Computed values

At the r²SCAN+rVV10 with HSE06 band edges level, the point defect S(Ga) in Ga₂TeS₂ (No. 9) (site 4a: 0 0.07 0) shows a unpaired electrons (charge +1) of 0.00, a unpaired electrons (charge 0) of 1, a unpaired electrons (charge -1) of 0.00, a unpaired electrons (charge -2) of 1 and a unpaired electrons (charge -3) of 0.00.

According to r²SCAN+rVV10, ordered Ba₀.₈Sr₀.₂Te (No. 166) has an energy of formation of -2.09 eV per atom.

At the r²SCAN+rVV10 with HSE06 band edges level, the point defect Sn(Sb) in orthorhombic Sb₂Se₃ (No. 62) (4c site (0.36, 0.25, 0.96)) (remark: further charges may be stable) shows an emission width at 300 K (electron capture at charge 0) of 0.32 eV.

According to DFT (r2SCAN), RuPtGa₂ (No. 123) (remark: metallic, and in good metals electrons carry most of the heat) has an electronic thermal conductivity by Wiedemann Franz at 300 K of 53 W/(m K), a bulk over shear modulus of 2.86, a longitudinal sound speed of 4.92 km/s, a transverse sound speed of 2.40 km/s, a mean sound speed of 2.70 km/s, a Debye temperature of 333 K and a minimum lattice thermal conductivity of 0.93 W/(m K).

According to hybrid DFT (HSE06), C₁₈H₂₄CuN₆O₆ (No. 2) has a sizes of the largest moments within atomic spheres (Cu) of 0.68 μB.

According to DFT (r2SCAN), Y₃PS₆ (No. 36) has a gap slope with pressure of -11.3 meV/GPa, a calculated gap slope with log volume of 0.60 eV, a calculated least direct gap slope with log volume of 2.36 eV and a hydrostatic bulk modulus of 53.2 GPa.

At the r²SCAN+rVV10 level, NaBr(100)/CdZnTe₂(001) [zincblende (100)] shows a work of separation of 0.23 J/m², a shortest distance across of 2.76 Å and an interface dipole of -0.98 eV.

According to hybrid DFT (HSE06), B₃P₂Bi (No. 156) (in the B₃P₂Sb lattice) has a density of states within about 0.4 eV of the Fermi level of 0.055 states/eV per atom.

At the DFT (r2SCAN) level, La₆YIn₂ (No. 12) shows a states at the Fermi level per eV per atom of its element (La 5d) of 0.81, a states at the Fermi level per eV per atom of its element (La 4f) of 0.096, a states at the Fermi level per eV per atom of its element (Y 4d) of 0.70, a states at the Fermi level per eV per atom of its element (In 5s) of 0.020 and a states at the Fermi level per eV per atom of its element (In 5p) of 0.45.

According to DFT (r2SCAN), Sc₅IrGa₂ (No. 140) has an electrons per atom (filled shells, Sc 3d) of 1.7, a band centre from the Fermi level (filled shells, Sc 3d) of -1.55 eV, an electrons per atom (filled shells, Ir 5d) of 8.1, a band centre from the Fermi level (filled shells, Ir 5d) of -2.61 eV, an electrons per atom (filled shells, Ga 4s) of 1.2 and a band centre from the Fermi level (filled shells, Ga 4s) of -6.49 eV.

According to r²SCAN+rVV10, Sr₅Sn₂As₆ (No. 55) (temperature: 600 K) has a frequency below which heat is carried in 100 nm grains (50%) of 46 cm-1 and a frequency below which heat is carried in 100 nm grains (90%) of 106 cm-1.

At the DFT (r2SCAN) level, Ti2MnSi3 (P63/mmc) shows a mean Bader charge (Ti) of 1.22 e, a mean Bader charge (Mn) of -0.39 e and a mean Bader charge (Si) of -0.68 e.

At the r²SCAN+rVV10 with HSE06 band edges level, the point defect Pb(Bi) in BiI₃ (No. 162) (at the chemical potentials of the host's decomposition phases) shows a formation energy with Fermi level in mid gap of 0.58 eV.

At the GW (G0W0@r²SCAN) level, MoO2 (Fm-3m) shows a calculated least direct gap of 3.30 eV, a calculated band gap with spin-orbit coupling of 1.99 eV, a distance between the two spins' valence tops of 1.65 eV, a distance between the two spins' conduction bottoms of 0.91 eV, a quasiparticle weight at valence top of 0.76 and a quasiparticle weight at conduction bottom of 0.76.

According to r²SCAN+rVV10, P41212 SiO2(001) on P42/mnm MoO2(001) (remark: an idealized interface; this method failed its lab check) has an inverse interface capacitance with frozen ions of 0.2 m²/F and an added equivalent oxide thickness with frozen ions of 0.1 Å.

According to vdW-DF3-opt1, AgCl (No. 186) has a volume of 25.6 Å³ per atom. As measured, AgCl (Fm-3m) has a volume of 21.33 Å³/atom (diffraction).

According to r²SCAN shifted to the HSE06 gap+SOC, FrBi(CO₃)₂ (No. 15) has an onset of direct absorption at 1 per μm of 4.94 eV, a calculated onset above band gap of 0.04 eV, an onset of direct absorption at 10 per μm of 5.01 eV, a direct absorption at 589 nm of 0.00 per μm and an efficiency of an ideal solar cell 0.5 μm thick by direct absorption of 0.0 %.

According to DFT (r2SCAN), Ni₆SiB₂ (No. 71) has a mean Bader charge (Ni) of -0.01 e, a mean Bader charge (Si) of 0.54 e and a mean Bader charge (B) of -0.25 e.

According to HISS, δ-Al₃Ni₂ (-3% [112̄0] uniaxial strain) (remark: without LO-TO splitting) has a top optical phonon of 400 cm⁻¹.

At the RPBE level, a (0001)-oriented surface of Hf₂AlC MAX phase (No. 194) (slab: large) shows an adsorption energy of H by RPBE of -1.32 eV.

According to DFT (r2SCAN), Nb₂Ru₃In₂ (No. 166) has a resistivity times mean free path along worst axis of 20.5 ×10⁻¹⁶ Ω m².

At the DFT (r2SCAN) level, BaAu₂P₄ (No. 70) shows a bulk modulus of 46 GPa.

According to r²SCAN+SOC, TaMnAl (No. 74) has a magnetic anisotropy constant of 5.03 MJ/m³.

At the DFT (PBEsol) level, VFeCoGa (No. 216) (+0.8% [001] uniaxial strain) shows a net moment of 0.24 μB per atom.